Formula & Symmetry & Case & Theory & Remark & Result & measured \\
\hline
RaSrPdO2F2 & I4mm & - & DFT-r2SCAN & - & imaginary dielectric function ε2 (interband only) at 0.5 eV 0.00; imaginary dielectric function ε2 (interband only) at 0.75 eV 0.00; imaginary dielectric function ε2 (interband only) at 1 eV 0.08; imaginary dielectric function ε2 (interband only) at 1.25 eV 1.5; imaginary dielectric function ε2 (interband only) at 1.5 eV 4.5; imaginary dielectric function ε2 (interband only) at 2 eV 1.0 & - \\
Ge3Bi2Te6 & Cm & Se_{Te} (site 4 of 6), 1/18 substitution & DFT-r2SCAN & doubtful: it includes the strain energy of another functional's geometry & substitution energy -0.33 eV & - \\
K2Li2SnTe4 & Fmm2 & +3.6% biaxial strain parallel to (001), zero out-of-plane strain & DFT-PBEsol & doubtful & relative permittivity εr (electronic contribution, averaged over directions) 6.551; mean long-wavelength refractive index 2.559 & - \\
FeIr5In4 & P4/mmm & - & DFT-r2SCAN & - & shear modulus μ 69.4 GPa; modulus of elasticity in tension 187 GPa; Poisson's coefficient ν 0.35; density ρ 15.2 g cm⁻³; bulk modulus of elasticity 206 GPa; universal elastic anisotropy index 1.4 & - \\
La3MnAl3Sn2 & P-62m & - & DFT-r2SCAN & - & ΔHf -0.60 eV/atom & - \\
C17H15ClO & P-1 & - & r²SCAN + SOC & - & magnitude of the valence-band spin splitting 0.00 meV; k-linear spin-splitting coefficient of the valence band 0.00 eV Å; conduction band spin-splitting energy 0.00 meV; linear spin-splitting coefficient of the conduction band 0.00 eV Å & - \\
aluminum monoselenide & Immm & - & DFT-PBEsol & - & density of states within about 0.4 eV of the Fermi energy 0.410 states/eV per atom; largest normal-mode wavenumber at the simulation cell's Brillouin-zone center 303.3 cm^-1 & - \\
H-LaBO3 & P21/m & Ge on B's site, in the growth that favours it most & r²SCAN with HSE06 band edges & - & defect formation energy at the valence band maximum (q = +1) -1.29 eV; defect formation energy at the valence band maximum (q = 0) 1.73 eV; defect formation energy at the valence band maximum (q = -1) 4.19 eV & - \\
Ni6ZnIn & P4/mmm & - & DFT-r2SCAN & - & imaginary dielectric function ε2 (interband only) at 3 eV 8.4; imaginary dielectric function ε2 (interband only) at 5 eV 7.2 & - \\
ScZr2Al2 & P4/mbm & - & DFT-r2SCAN & - & N_3d(EF) of Sc in states/(eV·Sc atom) 1.58; N_4d(EF) of Zr in states/(eV·Zr atom) 1.44; N_3p(EF) of Al in states/(eV·Al atom) 0.24 & - \\
ScHfZr2 & Cmmm & - & DFT-PBEsol & - & ΔHf 0.03 eV/atom & - \\
RbHgSnTe3 & Cmcm & Sn-119 Mossbauer data & r²SCAN+rVV10 & - & isomeric shift of Sn referred to CaSnO3 or SnO2 2.77 mm/s; ΔEQ(Sn) -0.35 mm/s; principal component of the electric field gradient at the tin site 4.24 ×10²¹ V/m²; ηQ(Sn) 0.11 & - \\
AlBO3 & P21/c & - & DFT-HSE06 & - & calculated band gap 8.32 eV & - \\
Cs2KCuCl6 & Fm-3m & - & r²SCAN+rVV10 & - & principal component of the electric field gradient at the cesium site 0.00 ×10²¹ V/m²; principal component of the electric field gradient at the potassium site 0.077 ×10²¹ V/m²; ηQ(K) 0.00; K quadrupolar coupling magnitude 0.113 MHz; highest NQR transition frequency for K 0.056 MHz; principal component of the electric field gradient at the copper site 0.00 ×10²¹ V/m² & - \\
LiLaS2 & R-3m & - & DFT-PBEsol & - & directional harmonic mean hole mass ⟨1/mh*⟩⁻¹ 1.059 m_e; VRH shear modulus G 22.91 GPa; Young's modulus E in the Hill approximation 58.88 GPa; elastic stiffness coefficient c11 96.37 GPa; elastic stiffness coefficient c12 36.30 GPa & - \\
C15 EuIr2 & - & - & DFT-PBEsol & - & room-temperature resistivity 63.0 uOhm cm & - \\
RbCrS2 & R3m & +1% (10-10) biaxial strain & DFT-r2SCAN & - & largest on-site spin moment 2.988 μ_B; E_strain 1.663 meV/atom; average in-plane stress (σxx + σyy)/2 (tensile > 0) 1.214 GPa & - \\
α-quartz silicon dioxide & - & C_{O}–C_{O} complex & PBE0 & C_O–C_O(-4) may not be converged & binding energy Eb (> 0 is attractive) for (C_{O}–C_{O})⁴⁻ formed from C_{O}²⁻ + C_{O}²⁻ -2.33 eV & - \\
BaAs2P & C2/m & conduction electrons & r²SCAN + SOC & The undoped crystal's own electrons and holes change the coefficient by 10 μV/K or more up to 10¹⁸ per cm³ at 600 K and up to 10¹⁹ at 900 K, and the second set's often at heavier doping and lower temperature too. Those values hang on the gap, and on giving electrons and holes the same relaxation time. r2SCAN usually makes a gap too narrow. HSE06 gives these bands a gap of 0.91 eV & peak relaxation-time-normalized power factor at room temperature with S at least 100 μV K⁻¹ in absolute value 4.7 ×10¹⁰ W/(m K² s); peak relaxation-time-normalized power factor at 600 K with S at least 100 μV K⁻¹ in absolute value 14 ×10¹⁰ W/(m K² s); peak relaxation-time-normalized power factor at 900 K with S at least 100 μV K⁻¹ in absolute value 40 ×10¹⁰ W/(m K² s) & - \\
CaZrRuO6 & P-31c & - & DFT-r2SCAN & - & shear modulus μ 48.9 GPa; modulus of elasticity in tension 127 GPa; Poisson's coefficient ν 0.30; density ρ 4.58 g cm⁻³; bulk modulus of elasticity 92.2 GPa; universal elastic anisotropy index 0.95 & - \\
Au6AlBi & P4/mmm & - & DFT-r2SCAN & elastically unstable & density ρ 14.6 g cm⁻³ & - \\
MgVF6 & C2/m & - & r²SCAN+U & - & minimum vanadium–fluorine bond distance d_min 1.83 angstrom; minimum magnesium–fluorine bond distance d_min 1.97 angstrom & - \\
Rb3LiGe2Si2 & Pnma & - & DFT-r2SCAN & - & net magnetization 0.00 μB per atom & - \\
sodium indate & R-3m & - & DFT-r2SCAN & - & ∂Eg/∂p 43.6 meV/GPa; calculated slope of Eg versus the natural logarithm of volume -4.44 eV; calculated hydrostatic deformation potential of the lowest direct gap (dE/d ln V) -4.85 eV; bulk modulus of elasticity 102 GPa & - \\
Nb4SnC2Sb & P-6m2 & - & DFT-r2SCAN & - & cell volume per atom 15.9 Å³ per atom & - \\
a-(TiO2)0.851(Nb2O5)0.064(PbO)0.085 & - & - & r²SCAN+rVV10 & a learned potential made the glass; this method failed its lab check; its conductivities tend to be low & Allen–Feldman thermal conductivity κAF at room temperature 1.02 W/(m K); thermal diffusivity a (T = 300 K) 0.403 mm²/s & - \\
Zr2Ni3 & Cmce & - & DFT-r2SCAN & - & avg. Bader vol. (Zr) 14.7 Å³; avg. Bader vol. (Ni) 15.5 Å³ & - \\
LiLa2AuO2S2 & P-4m2 & - & DFT-r2SCAN & - & ΔHf -2.46 eV/atom & - \\
CrTaO4 & P2/c & - & r²SCAN+U & - & B0 224 GPa & CrTaO4 (alloy, P42/mnm): bulk modulus = 181 GPa \\
Ca5AgZn2 & I4/mcm & - & DFT-r2SCAN & - & D(EF) 0.78 per eV per atom & - \\
BaSrBiF2 & I4mm & - & r²SCAN+rVV10 & - & Sr quadrupolar coupling magnitude 7.44 MHz; highest NQR transition frequency for Sr 1.24 MHz; principal component of the electric field gradient at the bismuth site -73.8 ×10²¹ V/m²; ηQ(Bi) 0.00; Bi quadrupolar coupling magnitude 753 MHz; highest NQR transition frequency for Bi 126 MHz & - \\
KCu4AsS4 & P21 & V_{S}, Wyckoff site 2a, (x, y, z) = (0.34, 0.44, 0.95), atomic chemical potentials minimizing the defect formation energy & r²SCAN with HSE06 band edges & further charges may be stable & defect formation energy at the valence band maximum (q = +2) 1.40 eV; defect formation energy at the valence band maximum (q = +1) 0.44 eV; defect formation energy at the valence band maximum (q = 0) 1.30 eV & - \\